Task: estimate the r2SCAN+rVV10 with HSE06 band edges result for the point defect H$_\text{i}$ in Sn$_{2}$Zr$_{3}$Se$_{8}$ (space group C2/m) (remark: further charges may be stable).
Answer: transition level (+/-) above E$_{v}$ 0.81 eV and transition level (+/-) below E$_{c}$ 0.09 eV

Q: What does PBE+D3 give for La$_{3}$Te$_{4}$ (space group I$\bar{4}$3d)?
A: The longitudinal velocity of sound is 3.68 km s⁻¹, the transverse sound velocity v$_{t}$ is 2.01 km s⁻¹ and the characteristic Debye temperature Θ is 212 K.
Experiment gives it a Debye temperature of 205 K (calorimetric, low-temperature heat capacity).

Task: estimate the r2SCAN result for InNiGe (space group P4/mbm).
Answer: volume 16.3 Å³ per atom

Q: What does LDA give for Bi2SnTe (space group I-42d)?
A: The volume is 39.7 Å³ per atom.

Task: estimate the r2SCAN result for SnAg$_{2}$La$_{2}$ (space group P4/mbm).
Answer: real permittivity ε′ at 633 nm -2.1 and ε$_{2}$ at 633 nm 18

Q: What does r2SCAN give for Mg2Ag2In (space group C2/c)?
A: The width of the hyperbolic region is 0.00 eV and the average interband dielectric loss factor ε″ over the 800–2500 nm band is 32.

Task: estimate the r2SCAN+rVV10 result for amorphous Zn53Sn34W13 oxide (remark: a learned potential made the glass).
Answer: mass density ρ$_{m}$ 6.29 g/cm^3

Task: estimate the BLYP result for GaAu$_{2}$ (space group Fm$\bar{3}$m).
Answer: volume 21.1 Å³ per atom
When GaAu2 (Cmc21) is measured, the volume is 16.81 Å³/atom (diffraction).

Q: What does r2SCAN+U give for MgFeC$_{2}$O$_{6}$ (space group P$\bar{1}$)?
A: The modulus of rigidity is 54.3 GPa, the E is 142 GPa, the ν is 0.30, the crystallographic density D$_{x}$ is 3.49 g/cm^3, the K is 116 GPa and the universal anisotropy index A^U is 0.99.
In experiments on MgFeC2O6 (pistomesite, R-3c), the density is 3.5 g/cm³.

Q: What does r2SCAN+rVV10 with HSE06 band edges give for foordite SnNb$_{2}$O$_{6}$ (100) with a rhombohedral Ga$_{2}$O$_{3}$ (01$\bar{1}$2) overlayer?
A: The valence band offset E$_{v}$(Ga$_{2}$O$_{3}$) − E$_{v}$(SnNb$_{2}$O$_{6}$) is -2.18 eV and the conduction band offset E$_{c}$(Ga$_{2}$O$_{3}$) − E$_{c}$(SnNb$_{2}$O$_{6}$) is -0.0218 eV.

Task: estimate the r2SCAN+rVV10 result for RbCsSiTeS$_{2}$ (space group C2/m).
Answer: Rb NQCC (absolute value) 12.6 MHz, max. NQR freq. (Rb) 6.75 MHz, electric field gradient (EFG) V$_{zz}$ at silicon nuclei -3.27 ×10²¹ V/m², η of the EFG at Si 0.77, electric field gradient (EFG) V$_{zz}$ at tellurium nuclei 52.6 ×10²¹ V/m² and η of the EFG at Te 0.10

Q: What does r2SCAN give for LuWO4Cl (space group P-1)?
A: The electron effective mass m* is 1.70 m_e.